First-principles data

According to DFT (PBE), Al4Cu3Os (Im-3m, #229) has a calculated band gap of 0.00 eV.
According to HSE06 hybrid DFT, CsB(OH)4·2H2O (Cc, #9) has a calculated band gap of 7.00 eV.
At the HSE06 hybrid DFT level, FeSi-type osmium monosilicide (P2_13, #198) shows a calculated band gap of 1.14 eV. In the lab, OsSi (P213) shows a band gap of 0.34 eV (cubic FeSi type, 300 K).
According to DFT-LDA, B2 AuZn (Pm-3m) (+1.6% biaxial strain in the (001) plane, other dimensions held) has a calculated band gap of 0.00 eV. Measurements on unstrained AuZn (CsCl type, Pm-3m) find a band gap of 0 eV (a metal, no gap).
At the HSEsol level, MgO (magnesium monoxide) (at 12 GPa) shows a calculated band gap of 7.14 eV. As measured, MgO (Fm-3m) at ambient pressure has a band gap of 7.8 eV.
According to HSE06@PBE, LiPGeO4 (I-4) (on the lattice of LiBGeO4) has a calculated band gap of 3.47 eV.
At the r2SCAN meta-GGA level, CoO6Ra3Sc (I4mm, #107) shows a calculated band gap of 0.93 eV.
At the r2SCAN+U level, RbMnF4 (C2/m) shows a calculated band gap of 1.90 eV.
According to HSE06 hybrid DFT, MgN5ScTa2 (Cm, #8) has a calculated band gap of 1.74 eV.
According to DFT (PBE), AsCu2Mn2Sb (P4mm, #99) (remark: not the ground state) has a calculated band gap of 0.00 eV.
At the r2SCAN+rVV10 level, Bi3O4Br (P4/mmm) shows a calculated band gap of 1.30 eV.
At the HSE06 hybrid DFT level, Cs2F6ScTl (P2_1/c, #14) shows a calculated band gap of 6.37 eV.
At the r2SCAN meta-GGA level, Na2La4Cd2O9 (R-3m) shows a calculated band gap of 1.67 eV.
According to DFT (PBE), Zn2SeTe (P-4m2) (+1% biaxial strain in the (100) plane, other dimensions held) has a calculated band gap of 0.91 eV. Experiment gives unstrained ZnSe0.5Te0.5 (alloy, F-43m) a band gap of 2.12 eV.
At the r2SCAN+rVV10 level, Ge7Si5 (P31m, #157) shows a calculated band gap of 0.42 eV.
According to HSE06 hybrid DFT, Fe4NaS4 (Cmmm, #65) has a calculated band gap of 0.83 eV.